DFT results

HSE06 hybrid DFT predicts that D019 MoRh3 has an atomic volume of 13.7 Å³/atom. As measured, MoRh3 (P63/mmc) has a volume of 14.02 Å³/atom (diffraction).

r2SCAN+rVV10 predicts that Ba2GeTeSe5 (Cmc2_1, no. 36) has an atomic volume of 30.0 Å³/atom.

r2SCAN meta-GGA predicts that CuAlGeS4 (I-4, no. 82) has an atomic volume of 20.1 Å³/atom.

r2SCAN+rVV10 gives P2TeS8 (C2/m, no. 12) an atomic volume of 26.3 Å³/atom.

PET-MAD-S 1.6 (machine-learned potential) predicts that Au3Al (P4/mmm, no. 123) has an atomic volume of 16.9 Å³/atom.

r2SCAN meta-GGA predicts that CaGd2Cu2Al7 (R-3m, no. 166) has an atomic volume of 18.7 Å³/atom.

r2SCAN meta-GGA gives Sc2Ni3P4 (P-4m2, no. 115) an atomic volume of 13.9 Å³/atom.

r2SCAN meta-GGA predicts that GaTaO4 (C2/m) has an atomic volume of 12.5 Å³/atom.

r2SCAN+rVV10 predicts that K2TbTmS4 (P2/m, no. 10) has an atomic volume of 25.1 Å³/atom.

r2SCAN+rVV10 gives C10H5Ag2N3O4 (Cc) an atomic volume of 10.7 Å³/atom. Measurements on it find a volume of 11.31 Å³/atom (298 K, diffraction).

r2SCAN+rVV10 predicts that GePb8C3 (P3m1, no. 156) ((0001)-plane biaxial strain: -1%) has an atomic volume of 25.6 Å³/atom.

r2SCAN meta-GGA gives Rh2HfIn (Fm-3m) an atomic volume of 16.7 Å³/atom.

r2SCAN meta-GGA predicts that Sr6Ga2N (Fm-3m, no. 225) has an atomic volume of 32.8 Å³/atom.

r2SCAN meta-GGA gives SrTiO (P-1, no. 2) an atomic volume of 17.4 Å³/atom.

r2SCAN+rVV10 predicts that GeIrSe (P2_1/c, no. 14) has an atomic volume of 17.8 Å³/atom.

HSE06+D3 predicts that Ge3As2Sb (C2/m, no. 12) ((001)-plane biaxial strain: -1.5%) has an atomic volume of 24.6 Å³/atom.

PET-OMat-S (machine-learned potential) gives half-Heusler ScPdBi (F-43m, no. 216) an atomic volume of 23.1 Å³/atom.

r2SCAN meta-GGA predicts that ordered RhGa0.5Al0.5 (Fm-3m, no. 225) has an atomic volume of 13.3 Å³/atom.

r2SCAN meta-GGA predicts that tavorite vanadium fluorophosphate has an atomic volume of 11.6 Å³/atom.

r2SCAN meta-GGA gives VFe14Co (Cmmm, no. 65) an atomic volume of 11.7 Å³/atom.

r2SCAN meta-GGA predicts that Pt3Pd7 (Amm2, no. 38) has an atomic volume of 15.1 Å³/atom.

r2SCAN+U predicts that CuMg30TiO32 (P4/mmm, no. 123) has an atomic volume of 9.4 Å³/atom.

SevenNet-l3i5 (machine-learned potential) gives Bi3SbO2S4 (Cm, no. 8) (under 4.5 GPa pressure) an atomic volume of 20.5 Å³/atom.

HSE06 hybrid DFT gives MgGaAlO4 (Imma, no. 74) an atomic volume of 9.9 Å³/atom.

PET-OMat-S (machine-learned potential) predicts that HfVN2 (Pmmn) (remark: not the ground state) has an atomic volume of 10.4 Å³/atom.

LAK gives CsRbSnI6 (I-4m2, no. 119) (remark: doubtful) an atomic volume of 45.6 Å³/atom.

r2SCAN+SOC gives YGa (Cmcm, no. 63) an atomic volume of 23.9 Å³/atom. Experiment gives YGa (Cmcm) a volume of 23.79 Å³/atom (diffraction).

PET-MAD-S 1.6 (machine-learned potential) predicts that AuAg3 (Pmm2, no. 25) has an atomic volume of 17.6 Å³/atom.

r2SCAN meta-GGA gives SbP2O7 (P2_1/c, no. 14) an atomic volume of 13.3 Å³/atom. Experimentally, it has a volume of 13.17 Å³/atom (diffraction).

PET-OMat-S (machine-learned potential) gives hexagonal cadmium(II) telluride an atomic volume of 36.4 Å³/atom. Measurements on CdTe (F-43m) find a volume of 34.01 Å³/atom (diffraction).

r2SCAN meta-GGA gives ScMg2 (Cmcm, no. 63) an atomic volume of 22.9 Å³/atom.

OFR2 predicts that RuB (ruthenium monoboride) (P-6m2, no. 187) (uniaxial strain ε = -1.6% along [11-20]) has an atomic volume of 9.9 Å³/atom.